Computed values

DFT (r2SCAN) gives Sc5PtAg4 in P4/mmm an elastic shear modulus of 36.5 GPa, a Young's modulus of 97.3 GPa, a transverse contraction ratio of 0.33, a ρ_calc of 7.27 g/cc, a bulk modulus −V(∂P/∂V) of 98.2 GPa and a universal anisotropy index (5G_V/GR + KV/KR − 6) of 0.48.
DFT (r2SCAN) gives Ag3 La3 Y2 in Immm an elastic shear modulus of 19.6 GPa, a Young's modulus of 51.9 GPa, a transverse contraction ratio of 0.32, a ρ_calc of 6.57 g/cc, a bulk modulus −V(∂P/∂V) of 49.1 GPa and a universal anisotropy index (5G_V/GR + KV/KR − 6) of 0.56.
r²SCAN+rVV10 predicts that La6 Sb2 Sn1 Te3 in C2/m has an elastic shear modulus of 31.3 GPa, a Young's modulus of 79.4 GPa, a transverse contraction ratio of 0.27, a ρ_calc of 6.32 g/cc, a bulk modulus −V(∂P/∂V) of 56.9 GPa and a universal anisotropy index (5G_V/GR + KV/KR − 6) of 2.0.
DFT (r2SCAN) gives Ag1 Au6 Mg5 in Immm an elastic shear modulus of 24.9 GPa, a Young's modulus of 68.7 GPa, a transverse contraction ratio of 0.38, a ρ_calc of 11.2 g/cc, a bulk modulus −V(∂P/∂V) of 96.4 GPa and a universal anisotropy index (5G_V/GR + KV/KR − 6) of 8.2.
DFT (r2SCAN) predicts that Mn7 Pd9 in I4/mmm has an elastic shear modulus of 67 GPa and a Young's modulus of 174 GPa.
DFT (r2SCAN) gives Co7NiSi16 in Fm-3m an elastic shear modulus of 81.3 GPa, a Young's modulus of 214 GPa, a transverse contraction ratio of 0.32, a ρ_calc of 5.08 g/cc, a bulk modulus −V(∂P/∂V) of 196 GPa and a universal anisotropy index (5G_V/GR + KV/KR − 6) of 0.61.
DFT (r2SCAN) predicts that Al1 Au1 Er1 in Pnma has an elastic shear modulus of 51.1 GPa, a Young's modulus of 132 GPa, a transverse contraction ratio of 0.29, a ρ_calc of 10.7 g/cc, a bulk modulus −V(∂P/∂V) of 107 GPa and a universal anisotropy index (5G_V/GR + KV/KR − 6) of 0.23.
DFT (r2SCAN) gives Hf1 Pt6 V1 in Fm-3m an elastic shear modulus of 110 GPa and a Young's modulus of 288 GPa.
DFT (r2SCAN) predicts that Ag4 Sr1 in I4/mmm has an elastic shear modulus of 12.2 GPa, a Young's modulus of 34.3 GPa, a transverse contraction ratio of 0.40, a ρ_calc of 7.46 g/cc, a bulk modulus −V(∂P/∂V) of 54.9 GPa and a universal anisotropy index (5G_V/GR + KV/KR − 6) of 0.90.
DFT (r2SCAN) gives Ag3 Ga1 Mg2 in Cmmm an elastic shear modulus of 24 GPa and a Young's modulus of 66 GPa.
DFT (r2SCAN) gives Lu8 Te1 in P-62m an elastic shear modulus of 39.3 GPa, a Young's modulus of 94.2 GPa, a transverse contraction ratio of 0.20, a ρ_calc of 9.92 g/cc, a bulk modulus −V(∂P/∂V) of 52.2 GPa and a universal anisotropy index (5G_V/GR + KV/KR − 6) of 0.06.
DFT (r2SCAN) predicts that Ag2 Ge1 O6 Te1 in P-31c has an elastic shear modulus of 16.0 GPa, a Young's modulus of 46.0 GPa, a transverse contraction ratio of 0.44, a ρ_calc of 6.63 g/cc, a bulk modulus −V(∂P/∂V) of 114 GPa and a universal anisotropy index (5G_V/GR + KV/KR − 6) of 39.
DFT (r2SCAN) gives TiSnSb in Fddd an elastic shear modulus of 53.4 GPa, a Young's modulus of 134 GPa, a transverse contraction ratio of 0.25, a ρ_calc of 7.31 g/cc, a bulk modulus −V(∂P/∂V) of 90.5 GPa and a universal anisotropy index (5G_V/GR + KV/KR − 6) of 0.14.
r²SCAN+rVV10 predicts that C20H26CoF8N4O10 in P-1 has an elastic shear modulus of 6.8 GPa, a Young's modulus of 18.1 GPa, a transverse contraction ratio of 0.33, a ρ_calc of 1.75 g/cc, a bulk modulus −V(∂P/∂V) of 15.7 GPa and a universal anisotropy index (5G_V/GR + KV/KR − 6) of 2.7.
r²SCAN+rVV10 gives rock-salt lanthanum monophosphide in Fm-3m an elastic shear modulus of 49 GPa and a Young's modulus of 121 GPa.
DFT (r2SCAN) gives Mg2FeRh5B2 in P4/mbm an elastic shear modulus of 99.7 GPa, a Young's modulus of 256 GPa, a transverse contraction ratio of 0.29, a ρ_calc of 8.42 g/cc, a bulk modulus −V(∂P/∂V) of 199 GPa and a universal anisotropy index (5G_V/GR + KV/KR − 6) of 0.08.
DFT (r2SCAN) predicts that Pd5 Sn1 Y1 in P4/mmm has an elastic shear modulus of 47.2 GPa, a Young's modulus of 127 GPa, a transverse contraction ratio of 0.34, a ρ_calc of 9.76 g/cc, a bulk modulus −V(∂P/∂V) of 135 GPa and a universal anisotropy index (5G_V/GR + KV/KR − 6) of 0.63.
DFT (r2SCAN) gives Ca1 Cu2 Zn1 in P63/mmc an elastic shear modulus of 26.5 GPa, a Young's modulus of 69.0 GPa, a transverse contraction ratio of 0.30, a ρ_calc of 5.17 g/cc, a bulk modulus −V(∂P/∂V) of 54.3 GPa and a universal anisotropy index (5G_V/GR + KV/KR − 6) of 1.3.
DFT (r2SCAN) predicts that beta-BiBO has an elastic shear modulus of 51.0 GPa, a Young's modulus of 130 GPa, a transverse contraction ratio of 0.27, a ρ_calc of 5.40 g/cc, a bulk modulus −V(∂P/∂V) of 95.5 GPa and a universal anisotropy index (5G_V/GR + KV/KR − 6) of 0.93. In the lab, BiB3O6 (C2) shows a bulk modulus of 38 GPa (high-pressure powder XRD). In the lab, BiB3O6 (C2) shows a density of 5.01 g/cm³.
DFT (r2SCAN) predicts that Co3 Pd5 in P4/mmm has an elastic shear modulus of 57 GPa and a Young's modulus of 154 GPa.
DFT (r2SCAN) gives Ga4 Pt3 Y1 in P4/mmm an elastic shear modulus of 23.4 GPa, a Young's modulus of 66.4 GPa, a transverse contraction ratio of 0.42, a ρ_calc of 10.9 g/cc, a bulk modulus −V(∂P/∂V) of 132 GPa and a universal anisotropy index (5G_V/GR + KV/KR − 6) of 1.0.
DFT (r2SCAN) gives MoPt7 in I4/mmm an elastic shear modulus of 83.1 GPa, a Young's modulus of 226 GPa, a transverse contraction ratio of 0.36, a ρ_calc of 19.9 g/cc, a bulk modulus −V(∂P/∂V) of 272 GPa and a universal anisotropy index (5G_V/GR + KV/KR − 6) of 0.57.
r²SCAN+U gives Ca1 Cr1 O7 P2 in P-1 an elastic shear modulus of 42.8 GPa, a Young's modulus of 109 GPa, a transverse contraction ratio of 0.27, a ρ_calc of 3.32 g/cc, a bulk modulus −V(∂P/∂V) of 67.2 GPa and a universal anisotropy index (5G_V/GR + KV/KR − 6) of 1.7.
DFT (r2SCAN) gives Ga7 Ni2 Y3 in Cmmm an elastic shear modulus of 55.8 GPa, a Young's modulus of 140 GPa, a transverse contraction ratio of 0.25, a ρ_calc of 6.61 g/cc, a bulk modulus −V(∂P/∂V) of 93.8 GPa and a universal anisotropy index (5G_V/GR + KV/KR − 6) of 0.16.